First-principles data

Ca<sub>3</sub>N<sub>6</sub>Nd<sub>2</sub>Pu (space group C2/m) by HSE06 (remark: 4f levels left out) → calculated E<sub>g</sub> 1.33 eV
CrMg<sub>6</sub>N<sub>5</sub> (space group P6<sub>3</sub>/mcm) by HSE06 → calculated E<sub>g</sub> 2.15 eV
CuNiPb<sub>2</sub> (space group P-3m1) by HSE06 → calculated E<sub>g</sub> 0.00 eV
Cs<sub>2</sub>HfMgO<sub>4</sub> (space group I-4) by PBE0 → calculated E<sub>g</sub> 5.84 eV
Ba2CaSeO6 (space group Fm-3m) by GW (G0W0 from r2SCAN) → calculated E<sub>g</sub> 4.93 eV
Mn<sub>2</sub>Sb<sub>2</sub>Yb (space group P-3m1) by HSE06 (remark: not the ground state) → calculated E<sub>g</sub> 0.00 eV [lab value: band gap = 0.4 eV (single crystal, thermal activation of resistance)]
Zn<sub>0.636</sub>Cd<sub>0.364</sub>Se (space group P6<sub>3</sub>mc), randomly substituted solid solution by HSE06 → calculated E<sub>g</sub> 2.08 eV
Cd<sub>3</sub>S<sub>3</sub>SeZn (space group R3m) by HSE06 → calculated E<sub>g</sub> 2.14 eV
Fe5Co2Ni (space group I4/mmm), -1% biaxial strain in the (001) plane by PBEsol+DMFT → calculated E<sub>g</sub> 0.00 eV
Cu2Ge (space group Fm-3m) by HSE06 → calculated E<sub>g</sub> 0.00 eV
In<sub>7</sub>IrO<sub>8</sub>V (space group F-43m) by HSE06 → calculated E<sub>g</sub> 1.78 eV
Cs<sub>2</sub>SnZn (space group Cmcm) by HSE06 → calculated E<sub>g</sub> 0.99 eV
NaO<sub>12</sub>Pb<sub>3</sub>SnV<sub>3</sub> (space group P-3) by HSE06 → calculated E<sub>g</sub> 3.07 eV
Sr2Ca2SiGe (space group Imma) by HSE06 → calculated E<sub>g</sub> 0.88 eV
Nb3SBr7 (space group P3m1) by HSE06 → calculated E<sub>g</sub> 1.60 eV
H<sub>5</sub>O<sub>8</sub>P<sub>2</sub>Tl (space group C2/c) by HSE06 → calculated E<sub>g</sub> 6.65 eV